Calculated properties

| Formula | Space group | Case | observed | Functional | Result |
|---|---|---|---|---|---|
| NiMnO3 | Cmcm | - | - | r²SCAN+rVV10 | average volume per atom 9.8 Å^3/atom |
| LaThB2C2 | P21/m | (11-1) surface | - | r²SCAN | work function 2.58 eV |
| As1 Hf2 Li1 Se3 | P-1 | - | - | HSE | theoretical band gap 0.82 eV |
| Lu1 Mg2 N4 Ta1 | C2/c | - | - | r²SCAN | theoretical band gap 1.60 eV |
| Hg1 Mg3 Se4 | P-43m | - | - | rev-vdW-DF2 | heat of formation -0.93 eV atom⁻¹ |
| Al1 Co1 Ni1 Sc1 | F-43m | - | - | r²SCAN | heat of formation -0.55 eV atom⁻¹ |
| As2 F7 La3 Mn2 | Amm2 | - | - | r²SCAN+U | average volume per atom 17.4 Å^3/atom |
| Al1 Fe1 H2 O4 | Cc | - | - | r²SCAN+U | calculated density 4.01 g/cm³ |
| Pt2HfIn | Fm-3m | - | - | r²SCAN | calculated density 15.92 g/cm³; cohesion energy 5.93 eV atom⁻¹; DOS at the Fermi level 0.467 per eV per atom |
| Hf1 Re2 | Fd-3m | - | Hf1 Re2 (C14, P63/mmc): superconducting temperature 4.8 K | isotropic Eliashberg theory in PBEsol | superconducting transition temperature from isotropic Eliashberg theory 13.0 K |
| barium tellurite | P-1 | - | BaTeO3 (P21/m): volume 18.76 Å³/atom (diffraction) | r²SCAN | average volume per atom 19.0 Å^3/atom |
| Lu2 Pt1 | Pnma | - | - | r²SCAN | heat of formation -1.05 eV atom⁻¹ |
| Al1 Cu1 Ni1 | I4mm | - | - | GGA-PBEsol | theoretical band gap 0.00 eV |
| C in Al9Ga27N36 | - | - | - | VASP (PBE+U) | energy level above the valence-band maximum (VBM) 1.055 eV; log10(h⁺ capture coeff.) -7.35 cm³/s; DLTS peak temperature Tm 488 K; radiative capture coefficient Cn 0.406 10⁻¹³ cm³/s |
| As2 Cs2 Sn1 | Ibam | - | - | GGA-PBE | calculated density 4.25 g/cm³; formation energy ΔEcp relative to the most competing phases -40 meV per atom; cohesion energy 2.56 eV atom⁻¹ |
| antiperovskite La3SnN | - | - | - | r²SCAN | calculated density 6.83 g/cm³; formation energy ΔEcp relative to the most competing phases -39 meV per atom; cohesion energy 5.11 eV atom⁻¹; DOS at the Fermi level 0.63 per eV per atom |
| sodium hexafluorophosphate | R-3 | - | NaPF6 (cubic, Fm-3m): density 2.505 g/cm³ | r²SCAN | calculated density 3.07 g/cm³; formation energy ΔEcp relative to the most competing phases 29 meV per atom; cohesion energy 4.15 eV atom⁻¹ |
| LiCl | P63/mmc | - | - | time-dependent r²SCAN | TDDFT principal electron energy-loss peak position 20.5 eV |
| Ga1 S1 Si1 | R-3m | - | - | r²SCAN with spin-orbit coupling | spin splitting at the top of the valence band with the r2SCAN meta-GGA 0.000 meV; Rashba parameter at the VBM (r2SCAN) 0.00 eV Å; r²SCAN spin-splitting energy ΔE at the CBM 0.000 meV; r²SCAN conduction-band-edge Rashba constant 0.00 eV Å; valley splitting Δv of the valence band edge at the r²SCAN level 0.000 meV |
| Cs2SrF4 | I4/mmm | - | - | r²SCAN | average volume per atom 23.9 Å^3/atom |
| MoWC2 | P-6m2 | on the lattice of TaWC2 | - | GGA-PBEsol | intrinsic resistivity at 300 K 12.0 μΩ-cm |
| 3R-silver cobalt oxide | - | - | - | r²SCAN+U | calculated density 7.57 g/cm³; formation energy ΔEcp relative to the most competing phases -85 meV per atom |
| Cu3 Ti2 Zr3 | P63/mcm | - | - | r²SCAN | magnetic moment per atom 0.00 Bohr magnetons per atom |
| NiTa2Se2S3 | C2/m | - | - | r²SCAN+rVV10 | maximum magnetic moment on an individual atom 0.84 Bohr magnetons; saturation magnetisation μ_0M_s 0.00 T; abs(P(EF)) 0.0 %; energy change from FM to the most stable non-FM ordering -19 meV per magnetic atom |